Computed values

Task: estimate the HSE result for CaNiF6 in R-3.
Answer: theoretical bandgap 4.4 eV

Q: What does HSE give for RbLiH2Br2Cl2 in C2 ([010] axis strained uniaxially by -1.2%)?
A: The theoretical bandgap is 5.6 eV.

Q: What does HSE give for SnSbP in C2/m?
A: The theoretical bandgap is 0.0 eV.

Task: estimate the HSE result for the (10-10) face of FeCo3Ni8 in P-31m (film 7.4 angstroms in thickness).
Answer: theoretical bandgap 0.0 eV

Q: What does HSE06+D3(BJ) give for C20H10N4S2 in P-1 (1 GPa) (remark: doubtful: the cell isn't fully relaxed)?
A: The theoretical bandgap is 1.1 eV.

Q: What does HSE give for TlPuI4 in C2/m?
A: The theoretical bandgap is 2.3 eV.

Task: estimate the HSE result for CaSnTe2 in P4/mmm.
Answer: theoretical bandgap 0.5 eV

When BiTeCl (P63mc) is measured, the band gap is 0.77 eV (an absorption edge that doping may raise slightly, at 5 K, by infrared transmission, on thin flakes).
Task: estimate the HSE result for BiTeCl in P63mc.
Answer: theoretical bandgap 1.8 eV

Q: What does HSE06+D3 give for CuSO4·5H2O in P-1?
A: The theoretical bandgap is 4.5 eV.

Experimentally, CdS (hexagonal (wurtzite), P63mc) has a band gap of 2.44 eV (powder, UV-Vis diffuse reflectance).
Q: What does evGW@r2SCAN give for CdS in P3_221?
A: The theoretical bandgap is 2.0 eV.

Q: What does r²SCAN give for WFe3P2 in P21/m?
A: The theoretical bandgap is 0.0 eV.

Task: estimate the GGA-PBEsol result for InPd4BiSb2 in Cm (ordered Imm2 structure).
Answer: theoretical bandgap 0.0 eV